First-principles data

Compound	Symmetry	System	Functional	Volume per atom [Å³ per atom]	experiment
Nb3VO10	Pm, No. 6	-	PET-OMAD-S+D3(BJ) (machine-learned potential)	13.3	-
LaCdPb	P6_3mc, No. 186	-	PET-MAD-S 1.6 (machine-learned potential)	28.5	-
KTl2InF4	Pm, No. 6	-	PET-MAD-S 1.6 (machine-learned potential)	20.9	-
NbAl	P63/mmc	-	PET-OMAD-S (machine-learned potential)	16.8	-
GaSbO4	Pnc2, No. 30	-	PET-OMat-S (machine-learned potential)	11.1	-
wurtzite ZnTe	P63mc	-	HSEsol	28.0	volume 27.59 Å³/atom (diffraction)
CsIrP4O12	P2_1, No. 4	-	DFT (r2SCAN)	14.4	-
Li2Ba2Se3	Pbam, No. 55	no spin	DFT (r2SCAN)	27.2	-
HfSe2Br2	C2/m	-	BEEF-vdW	30.1	-
ZnGeTeO6	P312, No. 149	-	DFT-PBEsol	10.8	-
Fe3Al2Pb	P-3m1, No. 164	-	PET-OMat-S (machine-learned potential)	13.6	-
hawleyite (CdS)	-	+1% uniaxial strain along [110]	PET-OMat-S (machine-learned potential)	26.2	unstrained CdS (F-43m): volume 24.81 Å³/atom (diffraction)
Ag2Ga2SSe3	C2, No. 5	-0.8% biaxial strain in the (001) plane	DFT (LDA)	22.5	-
Ac2O3	P-3m1	at 16 GPa	r²SCAN+rVV10	16.0	Ac2O3 (P-3m1) at ambient pressure: volume 18.16 Å³/atom (diffraction)
NiPdSi2O8	Imm2, No. 44	-	PET-MAD-S 1.6 (machine-learned potential)	8.7	-
CaPtSi	Pnma	-	DFT (r2SCAN)	18.6	-
Ta2PtSe2S4	C2/m, No. 12	-	r²SCAN+rVV10	20.4	-
TaNiP2	Pnma	-	DFT (r2SCAN)	13.6	-
Nb2Fe3Zn	R-3m, No. 166	-	DFT (r2SCAN)	13.8	-
CsAlTe2	Immm, No. 71	at 2 GPa	MACE-MPA-0 (machine-learned potential)	37.1	-
Ca3Pd2Zn2P4	P-3m1, No. 164	-	DFT (r2SCAN)	19.5	-
K4Cu4Se3S	Imm2	-	DFT (r2SCAN)	23.4	-
SrAl(PO4)2	P-3m1, No. 164	-	DFT (r2SCAN)	12.5	-
PtAu2Ga2Sn2	C2/m, No. 12	-	DFT (r2SCAN)	20.4	-